At the r2SCAN level, the (112) surface of YFe5B2 (Immm) shows a work function of 3.89 eV.
At the LDA level, a (11-20)-oriented surface of AlMn₄C₂As (P-6m2, no. 187) (film thickness 7.3 Å) shows a work function of 4.29 eV.
According to r2SCAN, a (0001)-oriented surface of Sn₂Ta₂C (P-3m1, no. 164) has a work function of 4.94 eV.
According to r2SCAN, a (100)-oriented surface of Sn₃In₃Li₂ (Imm2, no. 44) has a work function of 4.37 eV.
At the r2SCAN+rVV10 level, a (112)-oriented surface of Bi₂AuTh₄As (P4/mmm, no. 123) shows a work function of 3.46 eV.
At the r2SCAN level, a (0001)-oriented surface of Ta₃CoS₆ (P6₃22, no. 182) shows a work function of 4.52 eV.
At the r2SCAN level, a (010)-oriented surface of In₅Ir₂Ba (Immm, no. 71) shows a work function of 3.72 eV.
At the r2SCAN level, the (010) surface of Ca2Ir2InSn3 (Cm) (6.5 Å film) shows a work function of 3.90 eV.
At the r2SCAN+SOC level, a (110)-oriented surface of TiZr₄N₅ (I4/m, no. 87) (film thickness 5.0 Å) shows a work function of 2.59 eV.
According to r2SCAN+rVV10, a (100)-oriented surface of La₆Ge₂Te₃Se (C2/m, no. 12) (outermost layer LaGeTe, subsurface La) has a work function of 3.25 eV.
At the r2SCAN level, the (111) surface of Ti4ZnGa3 (Fmmm) (ending in half a plane of Zn over Ti) shows a work function of 3.96 eV.
At the r2SCAN+rVV10 level, a (130)-oriented surface of In₂AuCa (Cmcm, no. 63) shows a work function of 3.71 eV.
At the r2SCAN level, the (01-12) surface of L11 NiCu (R-3m) shows a work function of 4.87 eV.
At the r2SCAN level, a (10-10)-oriented surface of AlFe₂Tb (P-3m1, no. 164) shows a work function of 3.33 eV.
At the r2SCAN level, a (10-10)-oriented surface of hcp Al (outermost layer Al, subsurface Al) shows a work function of 4.20 eV. In the lab, Al (phase not stated) shows a work function of 4.28 eV (polycrystal or average over low-index faces).
At the r2SCAN level, a (010)-oriented surface of AlAg₂F₆ (P2₁/c, no. 14) (outermost layer half a plane of F, subsurface F, F, Ag, Al, Ag, F, F, 2 F and F) shows a work function of 7.37 eV.
At the HSE06 level, the (11-20) surface of Mg7In2 (P-31m) (8.3 Å film) (remark: doubtful: the cells may differ in a second way, such as a distortion that only some of them made, so their differences needn't come from the stated change) shows a work function of 3.61 eV.
According to r2SCAN, a (001)-oriented surface of Au₂CaSi₂ (I4/mmm, no. 139) (outermost layer Si, subsurface 2 Au) has a work function of 4.62 eV.
According to r2SCAN, a (111)-oriented surface of Ga₃Co (P4₂/mnm, no. 136) (outermost layer Ga, subsurface 2 Ga) has a work function of 4.37 eV.
At the HSE06 level, a (100)-oriented surface of SnPbS₂ (Pmmn, no. 59) (film thickness 6.2 Å) (remark: doubtful) shows a work function of 3.92 eV. As measured, Sn0.5Pb0.5S (alloy, orthorhombic layered (SnS type), Pnma) has a work function of 4.2 eV (film, (100) face, UPS).
At the r2SCAN level, a (311)-oriented surface of half-Heusler SnCoTa (outermost layer Co, subsurface Ta) shows a work function of 3.74 eV.
According to r2SCAN+rVV10, a (101)-oriented surface of Mn₄MoV₅ (P4/mmm, no. 123) (film thickness 11.3 Å) has a work function of 4.11 eV.
According to r2SCAN, a (010)-oriented surface of Ga₄NiTm (Cmcm, no. 63) (outermost layer half a plane of Ga, subsurface Ga) has a work function of 4.36 eV.
At the PBEsol level, a (110)-oriented surface of AlZn₄Pd₅ (P4/mmm, no. 123) (film thickness 4.4 Å) shows a work function of 4.68 eV.